First-principles data

r2SCAN run on Al1 Au1 Mn1 (P4/mmm) finished: E_form = -0.3 eV atom⁻¹
r2SCAN run on BaAc2ZnO5 (I4/mcm) finished: hole effective mass in the ab plane = 1.5 m_e, hole effective mass along the c axis = 1.5 m_e
r2SCAN run on Ag2 Au1 F3 (C2/m) finished: fractional change in magnetic moment per fractional change in volume = 0.51, bulk modulus = 40.9 GPa
PET-OMAD-S+D3(BJ) (machine-learned potential) run on Mo2 S2 Se1 Te1 (Cm) finished: minimum optical phonon frequency ω_min at the Γ point (imaginary modes negative) = 102.6 1/cm
vdW-DF-cx run on Li2ZnBr3Cl (Cm) finished: E_form = -1.5 eV atom⁻¹
B3LYP run on Ga2Sn2S5 (Pna21) finished: E_form = -0.7 eV atom⁻¹
DD-RSH-CAM with spin-orbit coupling run on Bi2 O6 Sr1 (P-31m), r2SCAN-optimized structure finished: calculated band gap Eg = 4.1 eV; vs lab value: optical gap = 2.0 eV (diffuse reflectance)
r2SCAN run on B2 Fe2 Ta1 (I4/mmm) finished: ħω_p = 5.08 eV, root-mean-square Fermi velocity = 4.81 ×10⁵ m/s, product of resistivity and mean free path = 10.2 ×10⁻¹⁶ Ω m², lowest Drude plasma frequency = 4.55 eV, ωp,max = 6.01 eV, figure of merit ρλ along the optimal transport axis = 7.91 ×10⁻¹⁶ Ω m²
LMBJ run on Mg4 Se3 Te1 (Cm), uniaxial strain ∥ [010]: -1% finished: calculated min. direct gap = 3.147 eV
r2SCAN+rVV10 run on I4 K1 Rb1 Tl2 (P2/m) finished: E_hull = 18 meV per atom, atomisation energy per atom = 2.73 eV atom⁻¹, crystallographic density Dx = 4.90 g/cm³, formation energy with SOC = -1.144 eV atom⁻¹
r2SCAN run on Pr5 Sn3 (I4/mcm) finished: E_form = -0.8 eV atom⁻¹
PBEsol run on N2 Se1 Th2 (P-3m1) finished: mean atomic volume = 20 Å³ per atom
r2SCAN run on KBiO2 (C2/c), +2% biaxial strain in the (010) plane finished: minimum optical phonon frequency ω_min at the Γ point (imaginary modes negative) = 67.90 1/cm, mean electronic dielectric constant ε∞ = 3.934, direction-averaged n(0) = 1.984
TM run on Ag2 Ni1 Pd9 (P4/mmm), -3% (001) biaxial strain, out-of-plane dimension fixed (remark: doubtful: the k-mesh, or the interpolation on it, may be too coarse) finished: total magnetic moment per atom = 0.1 μ_B/atom
SCAN run on Na2CdGe2S6 (Cc) finished: unit cell dimension a = 7.292 Å, unit cell dimension b = 12.649 Å, lattice constant c = 11.620 Å, β = 98.61 degrees
r2SCAN+rVV10 shifted to the HSE06 gap run on CsPCl6 (R-3m) finished: photon energy at which the direct absorption coefficient reaches 1 μm⁻¹ = 3.66 eV, calculated absorption threshold measured from the band-gap energy = 0.87 eV, photon energy at which the direct absorption coefficient reaches 10 μm⁻¹ = 4.01 eV, linear absorption coefficient (direct transitions, 589 nm) = 0.00 per μm, ideal solar cell efficiency for a 0.5 μm thick absorber with direct absorption only = 0.8 %
r2SCAN run on Pd3 V4 (P6/mmm) finished: crystallographic density Dx = 8.649 g/cm³, mean nearest-neighbor separation = 2.433 Å, unit cell dimension a = 5.018 Å, lattice constant c = 4.605 Å, mean interatomic distance between palladium and its 12 nearest neighbouring atoms = 2.683 Å
HSE06 run on Bi2 O6 Tl1 Y1 (R3) finished: calculated minimum direct band gap = 3.81 eV, calculated Eg^SOC = 3.50 eV, calculated spin-orbit-corrected direct band-gap energy = 3.63 eV
r2SCAN+D4 run on magnesium telluride (MgTe) (R3m) finished: calculated min. direct gap = 3.184 eV; vs lab value: MgTe (F-43m): band gap = 3.6 eV
r2SCAN+rVV10 run on Fm-3m Pt(100) on Pbcn MgTe2O5(110) finished: closest atomic contact across the interface = 2.08 Å, interface dipole potential = -0.0187 eV
r2SCAN run on Ho1 Li3 Nd2 S6 (C2/m) finished: mean atomic volume = 22 Å³ per atom
r2SCAN run on Ca3 Ga2 Ge1 O12 Sn2 (I41/acd), (1 1 0) facet finished: surface ionisation energy = 6.5 eV
r2SCAN run on Ag5Au2Ge (Pbam) finished: Au–Ge nearest-neighbor distance = 2.82 Å, closest Ag–Ag contact distance = 2.86 Å
r2SCAN run on Y2TiPt4Al3 (P-4m2) finished: fractional change in magnetic moment per fractional change in volume = 2.29
r2SCAN+rVV10 run on Bi3 K3 Na2 Sn1 (Ibca), 119Sn Mössbauer spectroscopy finished: δ(Sn) relative to CaSnO3 or SnO2 = 2.02 mm/s, Sn quadrupole splitting = 0.52 mm/s, electric field gradient Vzz at Sn = -6.00 ×10²¹ V/m², Sn-site field-gradient asymmetry parameter = 0.57
r2SCAN run on Y3Mn2Ni7 (R-3m) finished: Y 4d PDOS at EF (states/eV/Y atom) = 0.46, Mn 3d PDOS at EF (states/eV/Mn atom) = 0.37, Ni 3d PDOS at EF (states/eV/Ni atom) = 0.41
r2SCAN run on Cu6 Ge1 Li1 (P-6m2), using the PdCu6Ge cell parameters finished: basal-plane resistivity due to electron-phonon scattering at 300 K = 13.20 μΩ·cm, c-axis resistivity due to electron-phonon scattering at 300 K = 7.880 μΩ·cm, electron-phonon coupling parameter = 0.365, electronic mean free path at T = 300 K = 11.79 nm
r2SCAN+U run on Fe2Ge3O8 (C2/m), at 300 K finished: κL along a in a single 100 nm grain = 5.8 W m-1 K-1, κL ∥ b (within one 100 nm grain) = 8.4 W m-1 K-1, c-axis lattice thermal conductivity of a single 100 nm grain = 9.4 W m-1 K-1
r2SCAN+rVV10 run on bcc W(100)/L12 Ni3Si(100) stack finished: ideal work of separation = 5.80 J m⁻², closest atomic contact across the interface = 2.36 Å, work function difference (W minus Ni3Si) = -0.495 eV
r2SCAN+rVV10 run on Rb2GeSe3 (C2/m) finished: E_form = -1.0 eV atom⁻¹
r2SCAN+rVV10 run on P63/mmc ScAl3C3(0001) on P63mc ZnO(0001)A finished: ideal work of separation = 4.14 J m⁻², closest atomic contact across the interface = 1.99 Å, interface dipole potential = -1.62 eV
r2SCAN run on K2LiPO4 (C2/m) finished: bandgap (r2SCAN, SOC not included) = 5.73 eV